Calculated properties

Sr3Zn6Ga2Ge4 (I4/mmm, tetragonal) | r2SCAN | magnetic moment: 0.00 μB/atom
Hg4SiO4 (I4_1/a, tetragonal) | r²SCAN+rVV10 | magnetic moment: 0.00 μB/atom
MgGaCl3 (R-3) | HSE06 | theoretical band gap: 4.37 eV
AcIrSi3 (I4mm, tetragonal) | r2SCAN | formation energy: -0.82 eV/atom
SrMg5N4 (R3m, rhombohedral) | r2SCAN | density: 3.25 g/cm³ | cohesive energy: 3.76 eV/atom
CdTe, doped with 10^17.4 cm⁻³ Ag, grown at 300 °C with anion share 0.8 | r²SCAN (remark: in holes, at the solubility limit) | log10 of the doping limit per cm³: 18.48
C15 LaOs2 (Fd-3m) | r2SCAN | density: 14.98 g/cm³ | energy above competing phases: 87 meV/atom | cohesive energy: 6.75 eV/atom | states at Fermi level: 1.07 per eV per atom
alpha-CdSO4 | r2SCAN | volume: 12.2 Å³/atom [expt.: volume 12.12 Å³/atom (diffraction)]
AcNi (P63/mmc) | PBEsol | theoretical band gap: 0.00 eV
CsTbSiS4 (P2_12_12_1, orthorhombic) | r²SCAN+rVV10 | density: 4.02 g/cm³ | energy above competing phases: -46 meV/atom [expt.: CsTbSiS4 (orthorhombic): density 3.966 g/cm³ (X-ray density)]
Cr2VMoO8 (Imm2, orthorhombic) | r²SCAN+U fit to orders | Curie-Weiss temperature by the fit to orders: 185 K | spin-wave stiffness by the fit to orders: 89 meV Å²
TlVO2F2 (P2_1, monoclinic) | r2SCAN | density: 5.72 g/cm³ | energy above competing phases: 5 meV/atom | cohesive energy: 4.83 eV/atom